[r2SCAN] Nb4Mn2Si5 (Ibam): highest spin moment in any atom-centred sphere = 2.70 μ_B, ΔE (lowest non-altermagnetic order minus lowest altermagnetic order) = -363 meV per magnetic atom
[r2SCAN+rVV10] a-Ge25Si8Se33S34 (remark: a learned potential made the glass; this method failed its lab check; its conductivities tend to be low): Allen-Feldman thermal conductivity at 600 K = 0.176 W/m-K
[HSE06] InGaZnO4 (P2/m), Sn_Ga-Al_Ga associate, chemically ordered alloy: E_bind (positive means attraction) for p-type limit, EF = Ev = 0.02 eV, E_bind (positive means attraction) for EF = Ev + Eg/2 = 0.02 eV, E_bind (positive means attraction) for n-type limit, EF = Ec = 0.02 eV, E_bind (positive means attraction) for neutral pair from neutral constituents = 0.02 eV
[r2SCAN] pyrochlore Nd2Sn2O7, at T = 300 K: phonon frequency at 50% of cumulative κ_lat (grain size 100 nm) = 69 1/cm, phonon frequency at 90% of cumulative κ_lat (grain size 100 nm) = 233 1/cm
[r2SCAN with HSE06 band edges] RhGeTe (Pbca), V_Te (remark: further charges may be stable): unpaired electron number in the q = +2 state = 0.00, unpaired electron number in the q = +1 state = 1
[MACE-MPA-0 (machine-learned potential)] CaIn3 (Pm-3m), at the lattice parameters of CaPb3: bulk modulus B = 19 GPa
[r2SCAN+U] SrNi3Ti4O12 (Im-3): ΔHf = -2.7 eV per atom
[HSE06] Na2PuZrTe4 (P2/m): calculated band gap = 0.0 eV
[r2SCAN+rVV10] a-Hf0.57Al0.43O1.276N0.339 (remark: a learned potential made the glass): mass density = 7.44 g/cm^3
[r2SCAN] Ni2NbIn (Fm-3m): unscreened intraband plasma energy = 3.79 eV, lowest plasmon energy = 14.25 eV, solar absorptivity of the opaque material = 48 %, daylight transmittance of a 10 nm film = 22 %, ⟨ε2^inter⟩ (800–2500 nm) = 25
[HSEsol] K7LiCa8Bi8Cl48 (P1): ρ = 2.88 g/cm^3, energy above the convex hull of competing phases = 5 meV/atom
[Boltzmann equation in r2SCAN, with Gd's mass set to 88.9] Gd3InO6 (R-3), temperature: 300, mass of: Gd, mass: 88.9: average phonon linewidth-to-frequency ratio at 300 K from the r2SCAN Boltzmann transport equation with the mass of one element modified = 1.62 %, share of κ_lat due to interband phonon tunnelling at 300 K (r2SCAN, Boltzmann equation, mass substitution on one element) = 4.97 %, four-phonon contribution to the total scattering rate of heat-carrying phonons at 300 K with one element's mass modified (BTE, r2SCAN) = 2.7 %, mean free path Λ50 at which the normalized cumulative κ_lat reaches 0.5 (r²SCAN BTE, one element's mass modified, T = 300 K) = 89.3 nm
[r2SCAN+U+rVV10] RbNiRuBr6 (P312): splitting between the top valence band and the next same-spin band = 0.01 eV
[HSE06] LiTaO2 (P63/mmc): calculated minimum vertical gap between the valence and conduction bands = 2.71 eV
[MVS] Ca5P8 (C2/m): average electron effective mass = 0.49 m_e
[r2SCAN+rVV10] Cu3TaTe4 (P-43m), at T = 300 K: lattice contribution to the thermal conductivity = 5.0 W/m-K, κL (isotopically pure) = 5.1 W/m-K, phonon thermal conductivity for a grain size of 100 nm = 2.6 W/m-K, lattice thermal diffusivity αL = 3.2 mm²/s, CV per unit volume = 1.55 MJ/(m³ K), heat-capacity-weighted anharmonic linewidth-to-frequency ratio in percent = 1.1
[r2SCAN+U] AgFeV2O7 (P-1), at T = 300 K: phonon frequency at 50% of cumulative κ_lat (grain size 100 nm) = 95 1/cm, phonon frequency at 90% of cumulative κ_lat (grain size 100 nm) = 344 1/cm
[r2SCAN] Sr2AgSn8 (P4/mmm): real permittivity ε′ at 633 nm = -24, ε2 at 633 nm = 17
[r2SCAN] Ti2NF2 MXene: mean atomic volume = 11 Å³ per atom
[PBEsol] Li2PtH6 (Fm-3m), +2% uniaxial deformation along [110]: mean atomic volume = 8 Å³ per atom
[r2SCAN] YLuTa2N4 (P-6m2), (2,2) superlattice: density of states within about 0.4 eV of the Fermi energy = 0.031 states/eV per atom
[HSE06] Ga5P4Sb (R3m), under 4.5 GPa pressure: calculated smallest direct gap = 0.712 eV
[r2SCAN+rVV10] double perovskite Ba2ScNbO6: mean atomic volume = 14 Å³ per atom
[r2SCAN+rVV10] Rb3TlAt4 (I4/mmm): calculated minimum vertical gap between the valence and conduction bands = 3.07 eV, bandgap calculated with spin–orbit coupling (SOC) = 2.22 eV, calculated Eg^dir (with SOC) = 2.22 eV
[r2SCAN] half-Heusler TaRuSb, (100) facet, outermost layer half a plane of Ru, subsurface TaSb: scalar surface stress ½ Tr f (positive if tensile) = 1.9 N/m
[r2SCAN] TbZnB5O10 (P21/c): mean atomic volume = 9 Å³ per atom; vs measured: volume 9.00 Å³/atom (diffraction)
[HSE06] Fe7Mn (Im-3m): density of states within about 0.2 eV of the Fermi energy = 0.443 states/eV per atom, spin polarisation in the vicinity of the Fermi level = -51.65 %, Hill-averaged shear modulus GH = 59.88 GPa, VRH-averaged elastic modulus E = 158.1 GPa, elastic constant C11 = 190.7 GPa, elastic constant C12 = 124.3 GPa
[LDA] WMoS3Se (P3m1), +1.2% uniaxial deformation along [0001]: mean atomic volume = 18 Å³ per atom
[r2SCAN] Cs4RbF5 (I4/m): average electron effective mass = 0.44 m_e
[r2SCAN] Ba6RhAg2 (P21/c): E_hull = 5 meV/atom, cohesive energy per atom = 2.82 eV per atom, ρ = 4.71 g/cm^3
[r2SCAN+rVV10] NaAgTiCl6 (P312): average net Bader charge per Na atom = 0.89 e, average net Bader charge per Ag atom = 0.66 e, average net Bader charge per Ti atom = 2.11 e, average net Bader charge per Cl atom = -0.61 e
[HSE06] SnHg4Se5 (I-4): lowest ω_opt(Γ) (< 0 if imaginary) = 20.70 1/cm